hybrid DFT (HSE06) run on HfNaRbTeO6 (F-43m) finished: calculated direct band gap = 4.48 eV, calculated band gap including spin-orbit coupling = 4.45 eV
hybrid DFT (HSE06) run on PmLaK2Te4 (P2/m) (remark: 4f levels left out) finished: calculated direct band gap = 2.03 eV, calculated band gap including spin-orbit coupling = 1.75 eV, calculated lowest direct bandgap including spin-orbit interaction = 1.76 eV
hybrid DFT (HSE06) run on MgSb2O6 (P42/mnm) finished: calculated direct band gap = 3.20 eV, calculated band gap including spin-orbit coupling = 3.21 eV; vs measured: band gap 4.05 eV (powder, UV-vis diffuse reflectance), optical gap 4.05 eV (the middle of three measurements from 3.86 to 4.3 eV, at an unstated temperature)
hybrid DFT (HSE06) run on AgRbBrCl (Cmcm) finished: calculated direct band gap = 3.85 eV, calculated band gap including spin-orbit coupling = 3.13 eV
hybrid DFT (HSE06) run on Ra3VO5 (I4/mcm) finished: calculated direct band gap = 2.64 eV, calculated band gap including spin-orbit coupling = 2.58 eV
hybrid DFT (HSE06) run on FrFe(CO3)2 (R-3) finished: calculated direct band gap = 3.59 eV, calculated band gap including spin-orbit coupling = 3.51 eV
hybrid DFT (HSE06) run on Pb3Zn3PoO14P2 (P321) finished: calculated direct band gap = 3.60 eV, calculated band gap including spin-orbit coupling = 3.47 eV, calculated lowest direct bandgap including spin-orbit interaction = 3.56 eV
GW (G0W0@r2SCAN) run on Cu2BaF8 (C2) finished: calculated direct band gap = 2.95 eV, quasiparticle weight at the valence band maximum = 0.59, quasiparticle renormalization factor Z at the CBM = 0.59, calculated band gap including spin-orbit coupling = 2.90 eV, calculated lowest direct bandgap including spin-orbit interaction = 2.95 eV
hybrid DFT (HSE06) run on C16H28N10NiO10 (P-1) finished: calculated direct band gap = 4.97 eV
hybrid DFT (HSE06) run on MgSrPH (R-3m) finished: calculated direct band gap = 2.91 eV, calculated band gap including spin-orbit coupling = 2.30 eV
hybrid DFT (HSE06) run on KAl3Si3O10(OH)2 (Cc) finished: calculated direct band gap = 6.74 eV, calculated band gap including spin-orbit coupling = 6.70 eV
hybrid DFT (HSE06) run on Au6ThRb2 (P-62m) finished: calculated direct band gap = 1.06 eV, calculated band gap including spin-orbit coupling = 0.63 eV
hybrid DFT (HSE06) run on SrSi(AsO4)2 (C2/m) finished: calculated direct band gap = 5.70 eV, calculated band gap including spin-orbit coupling = 5.56 eV
DFT (r2SCAN) run on PdK3F6 (P21/c) finished: calculated direct band gap = 1.07 eV
hybrid DFT (HSE06) run on AgY6Si2S14 (P1) finished: calculated direct band gap = 0.80 eV
DFT (r2SCAN) run on BAsO3 (Cc) finished: calculated direct band gap = 5.45 eV